[DFT (r2SCAN)] monoclinic Be2Zn2TeSe3 (Pm, #6): wavenumber of the lowest-lying optical phonon at the Brillouin zone centre (negative if imaginary) = 55.85 1/cm, mean high-frequency relative permittivity = 6.348, long-wavelength refractive index n_∞ averaged over polarisation directions = 2.519
[hybrid DFT (HSE06)] PdRh2 (I4/mmm): wavenumber of the lowest-lying optical phonon at the Brillouin zone centre (negative if imaginary) = 132.0 1/cm
[DFT (r2SCAN)] rhombohedral alumina (R3m, #160), +3% biaxial strain in the (0001) plane: wavenumber of the lowest-lying optical phonon at the Brillouin zone centre (negative if imaginary) = 222.6 1/cm, κ_l,avg (300 K) = 13.79 W m⁻¹ K⁻¹, lattice thermal conductivity perpendicular to the c axis at room temperature = 13.03 W m⁻¹ K⁻¹, c-axis lattice thermal conductivity at room temperature = 15.32 W m⁻¹ K⁻¹, average κ_L at room temperature (isotopically pure) = 13.80 W m⁻¹ K⁻¹; vs experiment: unstrained Al2O3 (R-3c): thermal conductivity = 30 W/(m K) (300 K); unstrained Al2O3 (corundum, R-3c): thermal conductivity = 0.3 W/(cm K) (in the basal plane, 298 K); unstrained Al2O3 (phase not stated): thermal conductivity = 0.35 W/(cm K), or 35 W/(m K) (along c, 298 K)
[hybrid DFT (HSE06)] rhombohedral BaB2HfO6 (R-3, #148): wavenumber of the lowest-lying optical phonon at the Brillouin zone centre (negative if imaginary) = 82.67 1/cm
[MACE-MPA-0 (machine-learned potential)] LaNiAl4Ge2 (R-3m), +2% biaxial strain in the (0001) plane: wavenumber of the lowest-lying optical phonon at the Brillouin zone centre (negative if imaginary) = 60.75 1/cm
[PET-OMat-S (machine-learned potential)] Ga4Pb (I4/m): wavenumber of the lowest-lying optical phonon at the Brillouin zone centre (negative if imaginary) = 21.40 1/cm
[DFT-PBEsol] trigonal BaCu2GeS4 (P3_121, #152), -0.8% biaxial strain in the (0001) plane: wavenumber of the lowest-lying optical phonon at the Brillouin zone centre (negative if imaginary) = 47.82 1/cm
[DFT-PBEsol] cubic MgHfRuAu (F-43m, #216): wavenumber of the lowest-lying optical phonon at the Brillouin zone centre (negative if imaginary) = 120.8 1/cm
[DFT (r2SCAN)] tetragonal CdGa2SiAs4 (I-42m, #121): wavenumber of the lowest-lying optical phonon at the Brillouin zone centre (negative if imaginary) = 63.93 1/cm
[DFT (r2SCAN)] tetragonal silver tetraiodomercurate (P-42m, #111): wavenumber of the lowest-lying optical phonon at the Brillouin zone centre (negative if imaginary) = 22.63 1/cm, mean high-frequency relative permittivity = 4.973, long-wavelength refractive index n_∞ averaged over polarisation directions = 2.230
[HISS] hexagonal BaTiAs2 (P6_3/mmc, #194), +3.6% biaxial strain in the (0001) plane: wavenumber of the lowest-lying optical phonon at the Brillouin zone centre (negative if imaginary) = 65.51 1/cm
[DFT (r2SCAN)] monoclinic NaLiSrBr4 (Cm, #8): wavenumber of the lowest-lying optical phonon at the Brillouin zone centre (negative if imaginary) = 33.40 1/cm